Calculated properties

1. sulvanite Cu3NbS4 [P-43m]: r²SCAN vibrational free energy at 50 K 39 meV per atom, vibrational free energy at 100 K 35 meV per atom, vibrational free energy at 200 K 19 meV per atom, vibrational free energy at 298 K -8 meV per atom, vibrational free energy at 600 K -130 meV per atom, vibrational free energy at 1000 K -352 meV per atom
2. Bi7ScTi6O24 [P1]: r²SCAN minimum titanium–oxygen bond distance d_min 1.72 Å, minimum scandium–oxygen bond distance d_min 2.11 Å, minimum bismuth–oxygen bond distance d_min 2.20 Å
3. CrWB₂ [I4̄m2, No. 119]: r²SCAN density of electronic states at εF 0.27 per eV per atom
4. (010)-oriented AuAgK₂S₂ surface [C2/m, No. 12], 9.5 Å thick: PET-OMat-S+D3(BJ) (machine-learned potential) surface formation energy 0.33 J m-2
5. interface of β-Ga₁.₅In₀.₅O₃ with β-Ga₂O₃ on a (001) β-Al₀.₂₅In₀.₂₅Ga₁.₅O₃ substrate: a dielectric-dependent hybrid with spin–orbit coupling (remark: this method failed a lab check: barrier for holes) valence-band edge of β-Ga1.5In0.5O3 above that of β-Ga2O3 0.0454 eV
6. (112̄0)-oriented AlCrF₆ surface [R3̄, No. 148], 12.4 Å thick: LDA largest local magnetic moment (spin contribution) 2.935 μB
7. CrN2 [P-6m2]: r²SCAN ε∞ 20.7, vibrational part of the static dielectric constant 0.34, refractive index 4.55, optical birefringence 0.039, sub-bandgap reflectance 0.409, electronic polarizability volume 4.83 Å³ per formula unit
8. CuIr₂Mg₆ [P3̄m1, No. 164]: r²SCAN R(450 nm) 55 %, R(550 nm) 53 %, R(633 nm) 54 %, R(650 nm) 55 %
9. Pt₇Pd₂Ca₃ [R3̄m, No. 166]: r²SCAN modulus of rigidity 63.9 GPa, Young's modulus 169 GPa, ν 0.32, density 12.8 g/cm^3, K 156 GPa, AU 0.36
10. BiSnIn₂Ni [P3m1, No. 156]: GGA-PBEsol bulk modulus K 60 GPa
11. ZnPt₄Rh₅ [Pmmm, No. 47]: r²SCAN nearest-neighbour spacing d(Rh–Rh) 2.63 Å, minimum platinum–zinc bond distance d_min 2.67 Å, minimum rhodium–platinum bond distance d_min 2.71 Å
12. K4YNp3O12 [C2/m]: r2SCAN+U distance to the convex hull 3 meV per atom, density 6.13 g/cm^3
13. NH₄CsBr₂ [I4₁/amd, No. 141]: r²SCAN electron effective mass in the ab plane 0.41 mₑ, electron m* (∥ c) 0.40 mₑ
14. NbTa₃K₄O₁₂ [Im3̄m, No. 229]: r2SCAN+rVV10 (remark: doubtful: it includes the strain energy of another functional's geometry) formation energy from the elements -2.98 eV atom⁻¹
15. Li4Ge3 [Immm]: the RPA on the volume (on r2SCAN's orbitals) RPA equilibrium volume 15.11 Å^3/atom
16. Th₃C₂Cl [P6₃/mmc, No. 194]: r²SCAN formation energy from the elements -0.91 eV atom⁻¹
17. Ba₂BiV₂O₁₁P [P2₁/c, No. 14]: r²SCAN distance to the convex hull 7 meV per atom, cohesive energy of the solid 5.67 eV atom⁻¹, density 5.22 g/cm^3, formation enthalpy with spin-orbit coupling -2.679 eV atom⁻¹
18. BaNaAs [P6̄2m, No. 189]: r²SCAN net magnetic moment μ 0.00 μ_B/atom
19. interface of Si with Ge on a (001) Si₀.₇₅Ge₀.₂₅ substrate: HSE06 with spin–orbit coupling conduction-band edge of Ge above that of Si 0.548 eV, valence-band edge of Si above that of Ge -0.926 eV, calculated band gap Eg of Si 0.961 eV, calculated band gap Eg of Ge 0.583 eV; vs observed: the interface of Si with Ge: conduction band offset 0.24 eV (in size, 298 K, n-Ge on p-Si heterojunction, capacitance-voltage), valence band offset 0.4 eV (Ge's edge is the higher, (111) face, approximate, Ge deposited on Si(111) 7x7, photoemission)
20. SnFe [C2/m, No. 12]: r²SCAN PDOS(EF) of iron 3d orbitals per eV per atom of Fe 0.62, PDOS(EF) of tin 5s orbitals per eV per atom of Sn 0.059, PDOS(EF) of tin 5p orbitals per eV per atom of Sn 0.23
21. Ga₃Fe [P4₂/mnm, No. 136]: GGA-PBEsol cell volume per atom 15.4 Å^3/atom; vs observed: volume 16.12 Å³/atom (diffraction)
22. alpha-Zn₂SiO₄, calculated at 600 K: r²SCAN frequency below which phonons contribute 50% of κL 54 1/cm, frequency below which phonons contribute 90% of κL 117 1/cm
23. GaB₂ [P6/mmm, No. 191]: G0W0@r2SCAN excited-electron lifetime at 2 eV from one-shot GW 17.7 fs, hot-electron inelastic mean free path at 2 eV calculated with G0W0 27.7 nm, hot-electron inelastic mean free path at 5 eV calculated with G0W0 5.2 nm, G0W0 hole lifetime at 2 eV 18.5 fs, hole IMFP at 2 eV (G0W0) 24.6 nm
24. Si₀.₇₅Ge₀.₂₅/Si(001) heterointerface: r²SCAN (remark: the alloy is an ordered stand-in) valence-band edge of Si₀.₇₅Ge₀.₂₅ above that of Si 0.17 eV, conduction-band edge of Si₀.₇₅Ge₀.₂₅ above that of Si -0.06 eV
25. AgP₂ [P2₁/c, No. 14]: r²SCAN principal component of the electric field gradient at the silver site -7.28 ×10²¹ V/m², silver electric field gradient (EFG) asymmetry parameter 0.53
26. VK₂Te₃ [P1̄, No. 2]: r2SCAN+rVV10 ΔE to next VB (same spin) 0.01 eV
27. Ba4PdCu3 [Pmm2]: r²SCAN nearest-neighbour spacing d(Cu–Cu) 2.54 Å, minimum palladium–copper bond distance d_min 2.65 Å, minimum barium–copper bond distance d_min 3.23 Å, minimum barium–palladium bond distance d_min 3.26 Å
28. Cd(HF)(AsF6)2 [P21/c], H vacancy: r2SCAN with HSE06 band edges free-to-bound emission linewidth at 300 K (electron capture in charge state 0) 0.92 eV
29. InRbCs₂Cl₆ [Pmmn, No. 59]: r2SCAN+rVV10 distance to the convex hull 28 meV per atom, cohesive energy of the solid 3.32 eV atom⁻¹, density 3.27 g/cm^3
30. TaMg₂N₃ [Cmc2₁, No. 36]: HSE06 calculated smallest direct band-gap energy Eg,dir 4.33 eV, calculated band gap in the presence of spin-orbit coupling 4.14 eV, calculated spin-orbit-corrected direct band-gap energy 4.30 eV
31. C₈H₂₀BNaO₄ [P2₁2₁2, No. 18]: r2SCAN+rVV10 (remark: without LO-TO splitting) maximum zone-center phonon frequency (no LO-TO splitting) 3105 1/cm
32. ZnAgAsO₄ [I4̄, No. 82]: r²SCAN electron band mass 0.35 mₑ